DFT results

Q: What does DFT (PBEsol) give for half-Heusler YNiSb?
A: The frequency of the lowest Γ-point optical mode (negative values denote imaginary frequencies) is 173.0 cm⁻¹, the average κ_L at 300 K is 9.569 W m⁻¹ K⁻¹ and the isotopically pure lattice thermal conductivity κ_pure at 300 K, averaged over x, y and z is 9.829 W m⁻¹ K⁻¹.
As measured, YNiSb (F-43m) has a thermal conductivity of 2.3 W/(m K) (300 K, lattice part).

Task: estimate the r2SCAN meta-GGA result for Mg2Ni3B in R-3m.
Answer: frequency of the lowest Γ-point optical mode (negative values denote imaginary frequencies) 125.5 cm⁻¹

Task: estimate the DFT-LDA result for half-Heusler TiPdGe.
Answer: frequency of the lowest Γ-point optical mode (negative values denote imaginary frequencies) 212.8 cm⁻¹

Task: estimate the r2SCAN meta-GGA result for HfTaC2 in P4/nmm.
Answer: frequency of the lowest Γ-point optical mode (negative values denote imaginary frequencies) 113.4 cm⁻¹

Q: What does DFT (PBEsol) give for Ca3GeO in Pm-3m (on the lattice of Ca3PbO)?
A: The frequency of the lowest Γ-point optical mode (negative values denote imaginary frequencies) is 81.34 cm⁻¹.

Task: estimate the DFT (PBEsol) result for Heusler ZrPd2Al.
Answer: frequency of the lowest Γ-point optical mode (negative values denote imaginary frequencies) 70.03 cm⁻¹

Q: What does DFT (PBEsol) give for Ru2IrNi in P3m1?
A: The frequency of the lowest Γ-point optical mode (negative values denote imaginary frequencies) is 108.9 cm⁻¹, the basal-plane resistivity due to electron-phonon scattering at 300 K is 9.178 μΩ cm, the 300 K lattice-scattering resistivity along c is 10.15 μΩ cm, the λ_ep is 0.330 and the electronic MFP λ_e (T = 300 K) is 6.882 nm.

Q: What does DFT (PBEsol) give for Nb2VCN2 in I4mm?
A: The frequency of the lowest Γ-point optical mode (negative values denote imaginary frequencies) is 103.3 cm⁻¹.

Q: What does PET-OMat-S (machine-learned potential) give for antiperovskite Ti3InC (at the lattice parameters of Ti3AlC)?
A: The frequency of the lowest Γ-point optical mode (negative values denote imaginary frequencies) is 177.2 cm⁻¹.

Task: estimate the rigid-ion Morse (force field) result for MgZnO2 in P-6m2.
Answer: frequency of the lowest Γ-point optical mode (negative values denote imaginary frequencies) 221.3 cm⁻¹

Q: What does PBEsol+D3(BJ) give for CuAlSSe in R3m?
A: The frequency of the lowest Γ-point optical mode (negative values denote imaginary frequencies) is 44.54 cm⁻¹.

Q: What does DFT (PBEsol) give for TiTaC in P3m1?
A: The frequency of the lowest Γ-point optical mode (negative values denote imaginary frequencies) is 168.9 cm⁻¹.

Task: estimate the DFT (PBEsol) result for cubic BaCl2 in Fm-3m (at 4 GPa).
Answer: frequency of the lowest Γ-point optical mode (negative values denote imaginary frequencies) 165.7 cm⁻¹, average κ_L at 300 K 7.089 W m⁻¹ K⁻¹ and isotopically pure lattice thermal conductivity κ_pure at 300 K, averaged over x, y and z 7.212 W m⁻¹ K⁻¹

Q: What does non-SCC DFTB (tight binding) give for w-boron nitride?
A: The frequency of the lowest Γ-point optical mode (negative values denote imaginary frequencies) is 461.7 cm⁻¹.

Q: What does PET-OMat-S+D3(BJ) (machine-learned potential) give for half-Heusler lithium zinc phosphide?
A: The frequency of the lowest Γ-point optical mode (negative values denote imaginary frequencies) is 247.7 cm⁻¹, the average κ_L at 300 K is 12.46 W m⁻¹ K⁻¹ and the isotopically pure lattice thermal conductivity κ_pure at 300 K, averaged over x, y and z is 12.87 W m⁻¹ K⁻¹.

Task: estimate the PET-OMat-S (machine-learned potential) result for SiTi3N2 in Amm2.
Answer: frequency of the lowest Γ-point optical mode (negative values denote imaginary frequencies) 72.23 cm⁻¹

Task: estimate the r2SCAN meta-GGA result for HfTaN2 in P-6m2 (on the lattice of HfMoN2).
Answer: frequency of the lowest Γ-point optical mode (negative values denote imaginary frequencies) 117.3 cm⁻¹, basal-plane resistivity due to electron-phonon scattering at 300 K 31.53 μΩ cm, 300 K lattice-scattering resistivity along c 16.36 μΩ cm, λ_ep 0.461 and electronic MFP λ_e (T = 300 K) 6.438 nm

Q: What does r2SCAN meta-GGA give for D022 vanadium trialuminide (-0.8% axial strain in the [110] direction)?
A: The frequency of the lowest Γ-point optical mode (negative values denote imaginary frequencies) is 230.1 cm⁻¹.

Q: What does r2SCAN meta-GGA give for LiAgGe in P63/mmc?
A: The frequency of the lowest Γ-point optical mode (negative values denote imaginary frequencies) is 30.99 cm⁻¹.

Task: estimate the PET-OMat-S (machine-learned potential) result for omega-phase titanium.
Answer: frequency of the lowest Γ-point optical mode (negative values denote imaginary frequencies) 102.0 cm⁻¹

Task: estimate the DFT-LDA result for delafossite CuInO2 in R-3m (at 3 GPa).
Answer: frequency of the lowest Γ-point optical mode (negative values denote imaginary frequencies) 122.3 cm⁻¹

Q: What does EAM (force field) give for W7Ta in P-4m2?
A: The frequency of the lowest Γ-point optical mode (negative values denote imaginary frequencies) is 102.8 cm⁻¹.

Task: estimate the MACE-MPA-0 (machine-learned potential) result for HfTaCN in P4/mmm.
Answer: frequency of the lowest Γ-point optical mode (negative values denote imaginary frequencies) 111.0 cm⁻¹

Task: estimate the PET-OMAD-S (machine-learned potential) result for WSiC2 in P-4m2.
Answer: frequency of the lowest Γ-point optical mode (negative values denote imaginary frequencies) 68.38 cm⁻¹